[DFT-r2SCAN] zinc-blende gallium antimonide, under biaxial strain of +1% in the (001) plane: ΔE vs. the undeformed cell = 1.647 meV atom⁻¹, half-trace of the in-plane stress tensor (compression negative) = 0.898 GPa
[DFT-r2SCAN] molybdenum dinitride (MoN2) (space group P63/mmc, hexagonal): magnetic moment per atom = 0.00 μB per atom
[DFT-r2SCAN] Ti2CN (space group R-3m, rhombohedral): minimum optical phonon frequency at q = 0 = 220 1/cm, maximum phonon frequency ω_max at the Gamma point (no NAC) = 715 1/cm
[DFT-r2SCAN] Th3Si2 (space group P4/mbm): bulk modulus B = 92 GPa
[DFT-HSE06] AcSbSiO6 (space group P312, trigonal): calculated direct gap E_g^dir = 5.65 eV
[r²SCAN+rVV10] RbPb3O3F3 (space group R3, rhombohedral) (remark: without LO-TO splitting): highest-frequency Γ mode without LO–TO splitting = 543 1/cm
[DFT-PBE] CrAu (space group P4/mmm): atomic volume = 16.1 Å^3/atom
[PBEsol+DMFT at 600 K with U = 9 eV, paramagnetic] T-lanthanum cuprate (space group I4/mmm, tetragonal), u: 9.0, kelvin: 600: largest screened local moment along one axis from paramagnetic DMFT = 0.8 Bohr magnetons, largest unscreened (instantaneous) local moment along one axis within DMFT = 0.91 Bohr magnetons
[r²SCAN+D4] NOCl2 (space group P21, monoclinic): crystal density = 1.90 g/cm3
[DFT-PBEsol] NbO (space group Pm-3m), at 1.5 GPa: calculated electronic band gap = 0.00 eV; vs experiment: NbO (Pm-3m) at ambient pressure: band gap 0 eV (a metal, no gap)
[DFT-PBE] CsBaRu4P4 (space group P4/mmm, tetragonal): calculated electronic band gap = 0.00 eV
[DFT-PBEsol] YSc2Al3N6 (space group C2/m), +2% biaxial strain in the (001) plane: directionally averaged hole effective mass (harmonic mean) = 0.462 m0, ΔE vs. the undeformed cell = 11.64 meV atom⁻¹, half-trace of the in-plane stress tensor (compression negative) = 8.670 GPa
[DFT-HSE06] KPdRhF6 (space group Pmmm, orthorhombic): formation energy from the elements = -1.89 eV per atom
[r²SCAN+rVV10] TlGeI2Cl (space group Cm, monoclinic) (remark: without LO-TO splitting): highest-frequency Γ mode without LO–TO splitting = 253 1/cm
[the free ion's multiplets] YbBi2O4I (space group P4/mmm, tetragonal): effective paramagnetic moment μ_eff of the isolated f-electron ion at 300 K = 4.5 Bohr magnetons
[r²SCAN+rVV10] thallium cadmium fluoride (TlCdF3) (space group Pnma, orthorhombic): magnetic moment per atom = 0.00 μB per atom
[DFT-r2SCAN] trisodium vanadate (Na3VO4) (space group Pmn21, orthorhombic): largest squared coupling factor of the longitudinal thickness mode = 12.8 %, highest longitudinal piezoelectric charge constant = 22.1 pC/N, maximum longitudinal piezoelectric stress coefficient = 0.65 C/m2, largest thin-film transverse piezoelectric coefficient e31,f = 0.74 C/m2, largest g_33 over all crystal orientations = 329.2 mV m/N, maximum energy harvesting figure of merit e31,f²/ε = 10.3 GPa
[DFT-r2SCAN] Ag2PdCl6 (space group P-31m, trigonal): clamped-ion permittivity ε_∞ computed with the r2SCAN functional = 15.29
[DFT-r2SCAN] LiCa4Ge2Si (space group I4/mcm, tetragonal): magnetic moment per atom = 0.00 μB per atom
[PET-OMat-S (machine-learned potential)] HfTiN2 (space group R3m): softest optical mode frequency at q = 0 (negative if unstable) = 139.7 1/cm
[DFT-r2SCAN] Pb3ZrO8 (space group R-3, rhombohedral): bulk modulus B = 181 GPa
[DFT-r2SCAN] chlorine cyanide (CNCl) (space group Pmmn, orthorhombic): crystal density = 1.62 g/cm3, E_compound − E_competing phases = 452 meV atom⁻¹, crystal binding energy relative to isolated atoms = 4.22 eV per atom
[PBE+D3(BJ)] MoWS4 (space group C2/m, monoclinic), sheet, thickness of 2 layers: energy of cleavage = 0.56 J/m2
[DFT-r2SCAN] A15 V3Ir (space group Pm-3n): calculated electronic band gap = 0.00 eV; vs experiment: band gap 0 eV (A15, a metal, no gap)